DFT results

Within HSE06 hybrid DFT, CoMn2O4 (space group P1) is found to have a computed Eg^dir of 2.09 eV.
C16H8F3NS3 (space group P-1) was studied in HSE06 hybrid DFT, where its computed Eg^dir equals 2.64 eV and its computed fundamental gap including spin–orbit effects equals 2.43 eV.
LiScCl4 (space group P2/m) was studied in HSE06 hybrid DFT, where its computed Eg^dir equals 4.52 eV and its computed fundamental gap including spin–orbit effects equals 4.50 eV.
trigonal RbMgMoCl6 (space group P312) was studied in r2SCAN+U+rVV10, where its computed Eg^dir equals 3.94 eV.
orthorhombic Ca3SnH2 (space group Cmcm) was studied in HSE06 hybrid DFT, where its computed Eg^dir equals 0.55 eV.
Within HSE06 hybrid DFT, orthorhombic TiSi6(BH4)4F24 (space group I222) is found to have a computed Eg^dir of 4.79 eV.
orthorhombic K2Ge3As3 (space group Pnnm) was studied in HSE06 hybrid DFT, where its computed Eg^dir equals 1.84 eV and its computed fundamental gap including spin–orbit effects equals 1.80 eV.
monoclinic C13H9N5O5Zn (space group C2/c) was studied in r2SCAN+rVV10, where its computed Eg^dir equals 3.38 eV.
triclinic La3Mo4O16F (space group P-1) was studied in HSE06 hybrid DFT, where its computed Eg^dir equals 5.09 eV and its computed fundamental gap including spin–orbit effects equals 5.09 eV.
monoclinic Rb2Ag2CaBr6 (space group C2/m) was studied in HSE06 hybrid DFT, where its computed Eg^dir equals 3.88 eV and its computed fundamental gap including spin–orbit effects equals 3.74 eV.
K2Ga2Sb2O7 (space group P-3m1) was studied in HSE06 hybrid DFT, where its computed Eg^dir equals 4.70 eV, its computed fundamental gap including spin–orbit effects equals 4.42 eV and its computed SOC-corrected minimum direct gap equals 4.69 eV.
Ba4AlNbO8 (space group Cmmm) was studied in HSE06 hybrid DFT, where its computed Eg^dir equals 4.15 eV and its computed fundamental gap including spin–orbit effects equals 4.12 eV.
Within HSE06 hybrid DFT, monoclinic Gd3Bi3Cd2TeO13 (space group C2/m) is found to have a computed Eg^dir of 2.12 eV.
Within G0W0@PBE, ilmenite sodium bismuthate(V) (space group R-3) (single point on the r2SCAN geometry) is found to have a computed Eg^dir of 2.93 eV.
CsGdSiS4 (space group P212121) was studied in HSE06 hybrid DFT, where its computed Eg^dir equals 3.91 eV.
monoclinic C4H3BrClN3 (space group P21/c) was studied in HSE06 hybrid DFT, where its computed Eg^dir equals 4.27 eV and its computed fundamental gap including spin–orbit effects equals 4.13 eV.
monoclinic Tl2TiI4Cl2 (space group C2/m) was studied in HSE06 hybrid DFT, where its computed Eg^dir equals 1.89 eV, its computed fundamental gap including spin–orbit effects equals 1.64 eV and its computed SOC-corrected minimum direct gap equals 1.80 eV.
double perovskite lanthanum magnesium titanate was studied in B3LYP, where its computed Eg^dir equals 5.18 eV.
Within r2SCAN+rVV10, tetragonal Bi4O4ICl3 (space group P4mm) is found to have a computed Eg^dir of 2.49 eV and a computed fundamental gap including spin–orbit effects of 1.52 eV. Measurements on Bi4O4ICl3 (alloy, P4/nmm) find a band gap of 2.24 eV (optical absorption edge).
Rb3KCd2H8 (space group P-3m1) was studied in HSE06 hybrid DFT, where its computed Eg^dir equals 5.07 eV and its computed fundamental gap including spin–orbit effects equals 4.76 eV.
Within HSE06 hybrid DFT, monoclinic Ag5CuS3 (space group C2/m) is found to have a computed Eg^dir of 0.72 eV, a computed fundamental gap including spin–orbit effects of 0.59 eV and a computed SOC-corrected minimum direct gap of 0.71 eV.
monoclinic KCeP4O12 (space group P21/c) was studied in HSE06 hybrid DFT, where its computed Eg^dir equals 4.81 eV.
C21H15N3O (space group P-1) was studied in HSE06 hybrid DFT, where its computed Eg^dir equals 3.08 eV and its computed fundamental gap including spin–orbit effects equals 3.02 eV.
Sr3LaWN5 (space group P21/c) was studied in r2SCAN meta-GGA, where its computed Eg^dir equals 2.15 eV.